Simulation summary

crystal & symmetry & system & experimental value & theory & remark & result \\
\hline
Ba3Ti2S7 & I4/mmm & P substituting for S (site 3 of 3), 1 in 14 & - & GGA-PBEsol & - & average DOS within approximately ±0.4 eV of the Fermi level 0.267 states/eV per atom \\
Zn$_{7}$Al & P$\bar{6}$m2 & neutral vacant Al site, simulation box of 48 atoms & - & r2SCAN+D3(BJ)-ATM & - & average DOS within approximately ±0.4 eV of the Fermi level 0.201 states/eV per atom \\
PdAu$_{3}$Al & C2/m & neutral Pd antisite on the Au site (next to 4 Al, 8 Au and 1 Pd), simulation box of 30 atoms & - & r2SCAN+SOC & - & average DOS within approximately ±0.4 eV of the Fermi level 0.299 states/eV per atom \\
Ta4Cr2C3 & P3m1 & Nb substituting for Ta (site 4 of 4), 1 in 16 & - & WC & - & average DOS within approximately ±0.4 eV of the Fermi level 0.444 states/eV per atom \\
Ag$_{10}$CoNi & I4/mmm & - & - & PBEsol+SOC & - & average DOS within approximately ±0.4 eV of the Fermi level 0.621 states/eV per atom; highest spin magnetic moment among all atomic sites 1.735 Bohr magnetons; largest magnitude of the atomic orbital moment μ$_{L}$ 0.155 Bohr magnetons \\
Sr$_{2}$CaAg$_{2}$ & P4/mbm & neutral vacant Ca site, simulation box of 30 atoms & - & HSE06 & - & average DOS within approximately ±0.4 eV of the Fermi level 0.567 states/eV per atom \\
cobalt(II) selenide & P$\bar{3}$m1 & neutral H in an interstitial position, simulation box of 36 atoms & - & LDA & - & average DOS within approximately ±0.4 eV of the Fermi level 0.929 states/eV per atom \\
NbAu$_{4}$ & I4/m & - & - & LDA & doubtful: the average over energy may be far from the value at the Fermi level itself, and can even change the other way & average DOS within approximately ±0.4 eV of the Fermi level 0.774 states/eV per atom \\
NbW3S5Te3 & P3m1 & neutral W-on-Te antisite (site 1 of 3), 36-atom cell & - & optB86b-vdW & - & average DOS within approximately ±0.4 eV of the Fermi level 0.409 states/eV per atom \\
Nb$_{6}$C$_{3}$N$_{2}$ & C2/m & - & - & vdW-DF2 & - & average DOS within approximately ±0.4 eV of the Fermi level 0.450 states/eV per atom \\
L12-ordered CrPt$_{3}$ & - & - & ordered moment = 2.88 μB (for Cr, polarized neutron diffraction) & HISS & - & average DOS within approximately ±0.4 eV of the Fermi level 0.699 states/eV per atom; spin polarization near the Fermi level 56.57 %; highest spin magnetic moment among all atomic sites 3.605 Bohr magnetons \\
LaCo$_{2}$SiP & I4mm & - & - & HSE06 & - & average DOS within approximately ±0.4 eV of the Fermi level 0.352 states/eV per atom; spin polarization near the Fermi level -7.50 %; highest spin magnetic moment among all atomic sites 1.186 Bohr magnetons \\